DFT results

formula & symmetry & case & experiment & theory & remark & result \\
\hline
arsenic pentaselenide & No. 43 & - & As2Se5 (amorphous, glass): density 4.53 g/cm³ & r2SCAN+rVV10 & - & ΔE$_{hull}$ 56 meV/atom; cohesive energy 2.85 eV/atom; ρ 4.22 g/cc \\
Ba5Bi2Sb & Pbam & - & - & HSE06 hybrid DFT & - & max abs(m) in Ba atomic spheres 0.12 μ_B \\
BaLa2S4 & I-42d & - & - & r2SCAN+rVV10 & - & compression modulus 66 GPa \\
half-Heusler BiNiY & - & - & - & HSE06 hybrid DFT & doubtful: the run may have ended in a false, metastable or unconverged electronic or spin state & calculated direct gap E$_{g}$,dir 1.455 eV \\
CdF$_{2}$(111) with a Cu(001) overlayer & - & - & - & r2SCAN+rVV10 & this method failed a lab check: a work of adhesion's change between two substrates & work of separation 0.840 J/m²; metal–substrate work of adhesion W$_{a}$ (not exceeding 2σ_metal) 0.835 J/m²; contact angle θ 126 ° \\
C$_{13}$H$_{17}$FO$_{2}$ & No. 5 & - & - & r2SCAN+rVV10 & - & ΔE$_{hull}$ 185 meV/atom; cohesive energy 4.68 eV/atom; ρ 1.28 g/cc \\
rhombohedral AgBiSe2 & R-3m & - & - & r2SCAN+SOC & The undoped crystal's own electrons and holes change the coefficient by 10 μV/K or more up to 10¹⁸ per cm³ at 300 K, up to 10¹⁹ at 600 K and up to 10²⁰ at 900 K, and the second set's often at heavier doping and lower temperature too. Those values hang on the gap, and on giving electrons and holes the same relaxation time. r2SCAN usually makes a gap too narrow. HSE06 gives these bands a gap of 0.38 eV & intrinsic thermopower at 300 K with a scattering rate proportional to the density of states -315 uV/K; intrinsic thermopower at 600 K with a scattering rate proportional to the density of states -155 uV/K; intrinsic thermopower at 900 K with a scattering rate proportional to the density of states -86 uV/K \\
AgCo2O4 & C2/m & - & - & r2SCAN+U & - & total magnetic moment per atom 0.00 μB per atom \\
AgAu$_{5}$ & - & (10$\bar{1}$0) thin film, ~9 Å slab cut parallel to {11-20} of the hexagonal parent structure, with Ni occupying the outermost Au sites & - & r2SCAN meta-GGA & doubtful & WF 4.33 eV \\
Al$_{4}$Ni$_{2}$LuLa & No. 38 & - & - & r2SCAN meta-GGA & - & average volume per atom 18.4 Å³/atom \\
C$_{4}$H$_{3}$BrN$_{2}$ & No. 14 & - & - & r2SCAN+rVV10 & - & average C Bader charge 0.56 e; average H Bader charge 0.11 e; average N Bader charge -1.28 e; average Br Bader charge -0.01 e \\
La2CuTe & Cmcm & - & - & r2SCAN+rVV10 & - & calculated band-gap energy (incl. SOC) 0.00 eV \\
thorium heptaphosphide & No. 19 & - & - & r2SCAN meta-GGA & - & G 47.2 GPa; Young's modulus 120 GPa; ν 0.27; ρ 4.90 g/cc; bulk modulus 84.9 GPa; universal anisotropy 0.43 \\
SnMnPd$_{2}$ & No. 225 & - & volume 16.25 Å³/atom (diffraction) & OFR2 & - & average volume per atom 15.9 Å³/atom \\
Au4CoSn2S7 & C2 & - & - & HSE06 hybrid DFT & not the ground state & calculated bandgap energy 2.32 eV \\
Rh$_{6}$MgAs$_{4}$ & No. 187 & (10$\bar{1}$1)-oriented surface, terminated by half a layer of Rh, with Mg beneath & - & r2SCAN meta-GGA & - & WF 4.05 eV \\